When tetragonal AlZnV2 in P4/mmm, no. 123 is calculated with r²SCAN, the largest sphere-integrated spin magnetic moment is 1.67 Bohr magnetons. We ran r2SCAN+rVV10 on monoclinic Na3HI2 in C2/c, no. 15 and found that its E_form is -1.1 eV/atom. We ran r²SCAN on tetragonal FeMnCaC2 in I-4m2, no. 119 and found that its interband imaginary permittivity ε″ at 0.5 eV is 39, its interband imaginary permittivity ε″ at 0.75 eV is 20, its interband imaginary permittivity ε″ at 1 eV is 14, its interband imaginary permittivity ε″ at 1.25 eV is 16, its interband imaginary permittivity ε″ at 1.5 eV is 13 and its interband imaginary permittivity ε″ at 2 eV is 9.7. When Ag3Rh(PO4)2 in C2/m is calculated with HSE, the high-frequency dielectric constant is 4.02, the refr. index is 2.01, the Δn is 0.044, the R (below Eg) is 0.112 and the αe is 19.9 Å³ per formula unit. We ran r²SCAN on triclinic W2CuBiO8 in P-1, no. 2 and found that its calculated SOC-corrected minimum direct gap is 0.94 eV. Measurements on it find a smallest direct gap of 1.97 eV (triclinic, powder, steady-state photoluminescence). We ran r²SCAN on tetragonal MgSc2Ge2 in P4/mbm, no. 127 and found that its bulk modulus B is 86 GPa. We ran r2SCAN+D3(BJ) on orthorhombic TiNAt in Pmmn, no. 59 and found that its density is 6.911 g/cc, its avg. NN distance rNN is 2.312 Å, its length of lattice vector a is 3.566 Å, its cell parameter along the b axis is 3.966 Å, its unit cell dimension c is 9.235 Å and its mean distance between the titanium site and the 4 closest atoms is 2.022 Å. When K2Cd3SnP4 in Cm is calculated with r2SCAN+rVV10, the plasma frequency is 0.49 eV, the root mean square (RMS) electron velocity on the Fermi surface is 2.66 ×10⁵ m/s, the product of resistivity and mean free path is 616 ×10⁻¹⁶ Ω m², the minimum unscreened plasma frequency is 0.12 eV, the largest principal plasma frequency is 0.64 eV and the resistivity × MFP along the best axis is 374 ×10⁻¹⁶ Ω m². When monoclinic Ga2Mg3La in C2/m, no. 12 is calculated with r²SCAN (remark: metallic, and in good metals electrons carry most of the heat), the electronic thermal conductivity κe at 300 K estimated using the Wiedemann-Franz law is 20 W m-1 K-1, the K/μ is 1.54, the longitudinal sound velocity is 4.88 km s⁻¹, the transverse acoustic velocity is 2.88 km s⁻¹, the Debye-averaged speed of sound is 3.19 km s⁻¹, the Debye temperature (ΘD) is 334 K and the amorphous limit of the lattice thermal conductivity is 0.73 W m-1 K-1. When orthorhombic RhNi4La in Cmmm, no. 65 is calculated with r²SCAN, the C11 is 218 GPa, the C12 is 128 GPa, the C13 is 101 GPa, the C22 is 220 GPa, the C23 is 101 GPa and the C33 is 281 GPa. When Nb2Ru in I4/mmm is calculated with HSEsol, the elastic Debye temperature θD is 364.1 K. When cubic PtPdCa2H6 in Fm-3m, no. 225 is calculated with r²SCAN, the calculated energy band gap is 0.0 eV. We ran GGA-PBEsol on zinc incorporated on the copper sublattice (ZnCu) (next to 4 Al and 10 Cu) in trigonal Al3Cu7Ru2 in P3m1, no. 156 (3.57% Zn) and found that its density of states within about 0.4 eV of the Fermi energy is 0.508 states/eV per atom. We ran r2SCAN with spin–orbit coupling on monoclinic TlCu2O10Se2 in C2/m, no. 12 and found that its magneto-crystalline anisotropy energy density K_MCA is 0.022 MJ/m³, its anisotropy energy E_ani is 0.016 meV per magnetic atom and its magnetic polarization J (spin only) is 0.05 T. We ran r²SCAN on the (100) tetragonal SnNiRhLaSb surface in P4/nmm, no. 129 (8.8 Å film) (remark: doubtful) and found that its density of states within about 0.2 eV of the Fermi energy is 0.508 states/eV per atom. We ran r2SCAN+rVV10 on the (105) tetragonal Ru2Ta surface in I4/mmm, no. 139 and found that its surface energy per unit area is 3.2 J m⁻². We ran r2SCAN with hybrid band edges on B0.6Si0.4O1.03N0.44/4H-SiC (remark: a learned potential made the glass; this method failed a lab check: barrier for electrons) and found that its electron barrier height is 3.712 eV. When orthorhombic AlGaSb2 in Pmn21, no. 31 is calculated with LAK, the reciprocal of the direction-averaged inverse hole effective mass is 0.173 mₑ. We ran r2SCAN+rVV10 on orthorhombic InLa3S6 in Cmc21, no. 36 (remark: without LO-TO splitting) and found that its ω_max(Γ) is 336 1/cm. When aluminum yttrium oxide glass (Y/(Al+Y) = 0.4) is calculated with r2SCAN+rVV10 (remark: a learned potential made the glass), the density is 4.04 g/cc. When trigonal Hg2Mg2SSe3 in P3m1, no. 156 is calculated with PET-MAD-S 1.6 (machine-learned potential), the Voigt–Reuss–Hill shear modulus is 16.33 GPa, the polycrystalline Young's modulus (Hill) is 44.04 GPa, the elastic constant C11 is 71.26 GPa, the elastic constant C12 is 40.41 GPa, the elastic constant C13 is 32.90 GPa and the elastic constant C33 is 80.26 GPa. When monoclinic NpLa2Rb3Se6 in C2/m, no. 12 is calculated with r2SCAN+rVV10, the E_above_hull is 0.0 meV/atom, the cohesive energy of the solid is 4.66 eV/atom, the density is 5.21 g/cc and the formation enthalpy with spin-orbit coupling is -1.972 eV/atom. We ran r2SCAN with HSE06 band edges on tin incorporated on the germanium sublattice (SnGe) in monoclinic Ge7Si9 in Pm, no. 6 (site 1a at 0.63 0 0.63, in the growth that favours it most) and found that its midgap formation energy is 0.44 eV. We ran r2SCAN+rVV10 with HSE06 band edges on an indium-on-gallium antisite (InGa) in monoclinic Ga2InSb3 in Cc, no. 9 (site 4a at 0.5 0.25 1.0, in the growth that favours it most) and found that its formation energy E_f of the defect with charge 0 for a Fermi level at the top of the valence band is 0.05 eV. We ran r²SCAN on tetragonal Sn3AgPd4Sr2 in P-4m2, no. 115 and found that its bulk modulus B is 81 GPa. We ran r²SCAN on the (100) cubic WTi surface in Fd-3m, no. 227 (WTi-terminated, with WTi beneath) and found that its surface energy per unit area is 2.7 J m⁻². We ran r²SCAN on orthorhombic FeTeS in Pmn21, no. 31 and found that its hole effective mass along the b axis is 0.76 mₑ, its hole effective mass along the a axis is 0.77 mₑ and its c-axis hole effective mass is 1.1 mₑ. We ran GGA-PBEsol on gamma-Ge3N4 in Fd-3m, no. 227 (+3% uniaxial strain along [111]) and found that its calculated direct band gap is 1.702 eV. We ran r2SCAN+rVV10 with HSE06 band edges on magnesium incorporated on the copper sublattice (MgCu) in hexagonal CuLa3SiSe7 in P63, no. 173 (in the growth that favours it most) (remark: further charges may be stable) and found that its formation energy E_f of the defect with charge +1 for a Fermi level at the top of the valence band is -0.78 eV and its formation energy E_f of the defect with charge 0 for a Fermi level at the top of the valence band is 1.46 eV. When cubic BiFe6Y12 in Im-3, no. 204 is calculated with r²SCAN, the shear modulus is 24.1 GPa, the Young's modulus E is 62.7 GPa, the Poisson ratio (ν) is 0.30, the density is 5.56 g/cc, the bulk modulus under hydrostatic loading is 52.8 GPa and the universal anisotropy index A^U is 0.14. We ran RPA+ on HSE06's orbitals on chlorine hopping between interstitial positions in diamond-cubic Si (q = +1) (remark: The program warned of excitonic_instability at the lowest form or on the highest hop, so an electronic state may not be the lowest; At the highest saddle the closed shell isn't the lowest electronic state; HSE06's gap at that k-point is only 0.25 eV in one structure, and the RPA is unsure at small gaps; The program warned of excitonic_instability; not checked against measurements) and found that its migration energy Em for 3D transport is 2.24 eV. When hexagonal BeZrSi in P63/mmc, no. 194 is calculated with r²SCAN, the mean E_vac for a set of vacancies is 2.58 eV.